crystal; symmetry; system; functional; V/N [A^3/atom]; experiment
L12 MnPt3; Pm-3m; -; r2SCAN; 14.9; volume 14.80 Å³/atom (diffraction)
W3Mo5; C2; -; r2SCAN+SOC; 15.7; -
CaMg2Pd2As2; R-3m; -; r2SCAN; 18.8; -
Si3GeO8; R-3; -; rev-vdW-DF2; 7.8; -
K2NaMoF6; Fm-3m; -; r2SCAN+U; 15.3; volume 15.36 Å³/atom (diffraction)
TiAl3-type VPt3; -; +1.5% uniaxial strain along [110]; PBEsol; 14.5; unstrained VPt3 (I4/mmm): volume 14.36 Å³/atom (diffraction)
TiSn3SSe7; P3m1; -1.5% biaxial strain in the (0001) plane; HSE06+D3; 24.7; -
ZrCo4Pd; F-43m; -; r2SCAN; 13.1; -
Na2CoPt2O6; C2/m; -; r2SCAN+U; 12.0; -
L12 PtAu3; Pm-3m; -; HSE12s; 16.9; -
Rb2PuCl5; Pnma; -; r2SCAN+rVV10; 29.0; volume 29.81 Å³/atom (diffraction)
ScTaCo4; F-43m; -; r2SCAN; 13.1; -
Pd10CdNi; C2/m; -; PBEsol; 14.6; -
Rh2Cu3; R-3m; -; r2SCAN+SOC; 12.6; -
Pb2CdTe3; I4/mmm; -; HSE06; 32.6; -
tetragonal scheelite bismuth orthovanadate; -; -0.8% biaxial strain in the (001) plane; r2SCAN; 12.6; unstrained BiVO4 (Pbcn): volume 13.51 Å³/atom (diffraction)